Comparing methods with experiment: volume

RbAu (Pm-3m). Calculations give 34.44 Å³/atom with r²SCAN, 34.26 Å³/atom with r²SCAN+SOC, 29.5 Å³/atom with LDA, 33.69 Å³/atom with PET-MAD-S 1.6 (machine-learned potential), 36.91 Å³/atom with GGA-PBE, 32.61 Å³/atom with GGA-PBEsol, 36.82 Å³/atom with PBE+SOC and 33.61 Å³/atom with PBE+D3. In the lab it is 34.64 Å³/atom (diffraction) and 34.41 Å³/atom (293 K, diffraction).

U3O8 (P-31m). Calculations give 14.2 Å³/atom with rVV10+U, 14.16 Å³/atom with MACE-MPA-0 (machine-learned potential), 13.76 Å³/atom with CHGNet 0.3.0 (machine-learned potential), 13.56 Å³/atom with r²SCAN, 13.32 Å³/atom with GGA-PBEsol and 13.81 Å³/atom with SevenNet-l3i5 (machine-learned potential). Experiment gives 15.12 Å³/atom (diffraction).

Cu2Fe5(PO4)6 (P-1). Calculations give 11.05 Å³/atom with r²SCAN+U. Experiment gives 10.98 Å³/atom (diffraction).

Dy2Mo3O10(SeO3)2·H2O (P21/m). Calculations give 13.06 Å³/atom with r²SCAN. Measurements give 13.03 Å³/atom (293 K, diffraction).

alpha-PbGe4O9. Calculations give 12.83 Å³/atom with r²SCAN. Experiment gives 12.78 Å³/atom (diffraction).

C6H17Cl3GeO2P2 (P-1). Calculations give 11.43 Å³/atom with r²SCAN+rVV10. Experiment gives 11.81 Å³/atom (120 K, diffraction).

B4PF9 (Pnma). Calculations give 14.97 Å³/atom with r²SCAN. Experiment gives 15.94 Å³/atom (diffraction).

KYbSe2 (R-3m). Calculations give 28.05 Å³/atom with r²SCAN+rVV10. Experiment gives 27.68 Å³/atom (293 K, diffraction).